First-principles data

| compound | symmetry | case | method | remark | result | experiment |
|---|---|---|---|---|---|---|
| InGa6Al | Amm2 | - | r²SCAN | - | spectral width of the hyperbolic regime 0.00 eV; mean imaginary part of the interband dielectric function from 800 to 2500 nm 74 | - |
| rhombohedral SrAl₂As₂ | R3̄m | - | r²SCAN+rVV10 and r²SCAN | - | average ħω_LO 30 meV | - |
| cubic ZnRh₂In | Fm3̄m | - | HISS | - | lowest optical phonon frequency at Γ (imaginary shown as negative) 184.0 cm-1 | - |
| rhombohedral ordered Hf₀.₅Ti₀.₅N | R3̄m | - | r²SCAN, from the optical spectrum | - | intraband plasma energy ħω_p 7.12 eV | - |
| C14 HfFe₂ | - | - | GGA-PBEsol | - | current-weighted electron mean free path at 300 K 3.7 nm; current spin polarization (majority spin positive) 21 % | - |
| tetragonal Na₄Mg₂SiAs₄ | I4̄2m | - | r²SCAN | - | D_calc 3.03 g/cc; energy relative to competing phases 46 meV/atom; cohesive energy (E_coh) 2.77 eV/atom | - |
| YMg6Ni6 | Immm | - | r²SCAN | - | electric field gradient (EFG) Vzz at yttrium nuclei -0.82 ×10²¹ V/m²; yttrium electric field gradient (EFG) asymmetry parameter 0.82 | - |
| tetragonal Zr₂PdGa | P4/mmm | - | r²SCAN | - | real part of the dielectric function at 633 nm -8.7; Im(ε) at 633 nm 13 | - |
| trigonal Ba₃CdTa₂O₉ | P3̄m1 | holes | r²SCAN+SOC | - | max. power factor/τ (T = 300 K) 48 ×10¹⁰ W/(m K² s); max. power factor/τ (T = 600 K) 76 ×10¹⁰ W/(m K² s); max. power factor/τ (T = 900 K) 78 ×10¹⁰ W/(m K² s) | - |
| W5Mo6Al | Immm | - | r²SCAN | - | total DOS at the Fermi energy calculated with SOC 0.66 per eV per atom | - |
| tetragonal Li₂CdSnSe₄ | I4̄2m | - | GGA-PBEsol | - | V/N 25.5 Å^3/atom | Li2CdSnSe4 (Pna21): volume = 25.80 Å³/atom (293 K, diffraction) |
| rhombohedral MgPt₃O₈ | R3̄m | 2D form, 2 layers | LDA | - | cleavage energy 0.23 J m-2 | - |
| Ba2ZnTeO6 | Fm-3m | (100) surface, ending in O over 2 Ba, from the bulk band edges | HSE | - | E_vac − E_CBM 2.15 eV | - |
| orthorhombic BaRh₂Sn₂ | Fddd | - | r²SCAN | - | σ_abs/V for a small spherical nanoparticle in water at λ = 400–700 nm 23 μm²/μm³; σ_abs/V for a small spherical nanoparticle in water at λ = 700–1350 nm 9.3 μm²/μm³ | - |
| tetragonal Co₇CuN₂ | P4/mmm | - | SevenNet-l3i5 (machine-learned potential) | - | V/N 10.3 Å^3/atom | - |
| monoclinic YSc₂Mg₈ | C2/m | - | r²SCAN | - | electron occupation of the 4d subshell per yttrium atom 3.0; Y 4d-band center vs. EF (occupied states) -1.29 eV; electron occupation of the 3d subshell per scandium atom 2.1; Sc 3d-band center vs. EF (occupied states) -1.01 eV | - |
| orthorhombic SrCaHgAs₂ | Cmc2₁ | - | r²SCAN+rVV10 | - | average Bader charge of Sr 1.44 e; average Bader charge of Ca 1.41 e; average Bader charge of Hg -0.23 e; average Bader charge of As -1.31 e | - |
| InAlBi2 | I-42d | on the lattice of InGaBi2 | HSE | - | calculated band-gap energy 0.00 eV | - |
| rokühnite (FeCl₂·2H₂O) | - | - | r²SCAN+U+rVV10 | - | Neel temperature 12 K; MFA critical temperature Tc 19 K; asymptotic Curie temperature 1.9 K; spin wave (SW) bandwidth WSW 4.2 meV; speed of the fastest magnons 0.84 km/s; magnon velocity (minimum) 0.37 km/s | Néel temperature = 23 K, Curie-Weiss temperature = 12 K (along alpha axis (in ac plane, 32° from c)) |
| orthorhombic MgBe₂Cl₆ | Pna2₁ | - | HSE | - | calculated band-gap energy 6.70 eV | - |
| Cs5AgSb2 | R-3m | - | HSE | - | calculated band-gap energy 1.52 eV | - |
| zircon-type YVO₄ | - | Cl on the O site (Cl_O) | HSE | further charges may be stable | spectral width of the emission at T = 300 K (h⁺ capture, initial q = 0) 0.73 eV | - |
| VPd3 on InAs(110) | - | - | r²SCAN with HSE06 band edges | this method failed its lab check | n-type Schottky barrier -0.34 eV; p-type Schottky barrier 0.59 eV | - |
| hexagonal NaCe₃GeS₇ | P6₃ | - | r²SCAN | - | m*_DOS (electrons) 12 m_0; effective density of states in the conduction band at 300 K 1.1e+21 cm⁻³; spacing of the two lowest conduction bands in the spin channel of the CBM 0.00 eV; energy separation to the opposite-spin conduction band minimum 0.39 eV; hole density-of-states effective mass 31 m_0; valence-band effective DOS at 300 K 4.2e+21 cm⁻³ | - |